DFT results

mBEEF gives LaNiO6Cl (P312, no. 149) (remark: not the ground state) a largest spin moment on one atom of 1.618 μB. WC+U gives nickel oxide (R-3m, no. 166) (-2.25% uniaxial deformation along [11-20]) a largest spin moment on one atom of 1.727 μB. In the lab, unstrained NiO (NaCl type, rhombohedrally distorted, R-3m) shows an ordered moment of 1.8 μB (for Ni). r²SCAN predicts that La2NiVO6 (R-3, no. 148) (at 4.5 GPa) has a largest spin moment on one atom of 1.633 μB. PBEsol gives FeVP2O8F2 (P-1, no. 2) a largest spin moment on one atom of 3.800 μB. PBEsol gives FrCrS2 (R-3m, no. 166) (moments aligned ↑↑↓↓) a largest spin moment on one atom of 2.640 μB and an energy relative to the parallel start of 64.43 meV per Cr atom. r²SCAN gives Cs2KMoBrF5 (I4mm, no. 107) ((001) plane strained biaxially by +3%, remaining dimensions unchanged) a largest spin moment on one atom of 1.961 μB, an energy relative to the unstrained cell of 7.027 meV/atom and a mean in-plane stress, positive in tension of 1.422 GPa. HSE06 predicts that CsAg2CeCl6 (R3, no. 146) (with the lattice vectors of CsNa2CeCl6) has a largest spin moment on one atom of 0.985 μB. PBEsol predicts that nickel pyrovanadate (C2/m, no. 12) has a largest spin moment on one atom of 1.485 μB. LDA (VWN) gives CrSeI (P21/m, no. 11) a largest spin moment on one atom of 2.862 μB. PBEsol+U predicts that manganese metasilicate (R-3, no. 148) ((0001) plane strained biaxially by +1.6%, remaining dimensions unchanged) has a largest spin moment on one atom of 4.610 μB. r²SCAN+rVV10 gives T-phase bismuth ferrite (+1.5% uniaxial deformation along [100]) a largest spin moment on one atom of 3.938 μB, an energy relative to the unstrained cell of 1.322 meV/atom and a uniaxial stress, positive in tension of 2.281 GPa. When unstrained BiFeO3 (R3c) is measured, the ordered moment is 3.75 μB (for Fe). AM05 gives monoclinic nickel tungstate (remark: not the ground state) a largest spin moment on one atom of 1.490 μB. Measurements on it find an ordered moment of 2.25 μB (single crystal, for Ni, single-crystal neutron diffraction). MVS predicts that Cs2NaVClF5 (I4mm, no. 107) (ferromagnetic (101) planes stacked antiferromagnetically) has a largest spin moment on one atom of 1.800 μB. HSE06 predicts that Mg2MnI6 (C2/m, no. 12) (with the lattice vectors of Mg2CaI6) has a largest spin moment on one atom of 4.723 μB. PBEsol+SOC gives HfVSi2O7 (C2, no. 5) (at 1.5 GPa) a largest spin moment on one atom of 2.579 μB and a largest orbital moment on one atom, in size of 0.049 μB. r²SCAN predicts that the (001) face of samarium oxyfluoride (Pnma, no. 62) (slab thickness = 3.4 Å) has a largest spin moment on one atom of 4.897 μB. r²SCAN+D3(BJ) predicts that C7H7Cl2CuN7 (P-1, no. 2) (at 1.5 GPa) has a largest spin moment on one atom of 0.611 μB. HSE06 gives NiCN2 (P-6m2) (at 8 GPa) a largest spin moment on one atom of 1.527 μB. HSE06+D3(BJ) predicts that vanadium dioxide (P63/mmc, no. 194) has a largest spin moment on one atom of 0.822 μB. r²SCAN predicts that Mn2Co2Nb2O9 (P1) has a largest spin moment on one atom of 4.450 μB. PBEsol predicts that the (010) face of UAg2Tl2Se4 (C2/m, no. 12) (slab thickness = 4.2 Å) has a largest spin moment on one atom of 1.799 μB. LDA+SOC gives C8H20AsLiO4 (C2/c) (at 12 GPa) a largest spin moment on one atom of 0.339 μB and a largest orbital moment on one atom, in size of 0.012 μB. HSE06 predicts that MnPtTe (R3m, no. 160) has a largest spin moment on one atom of 4.422 μB.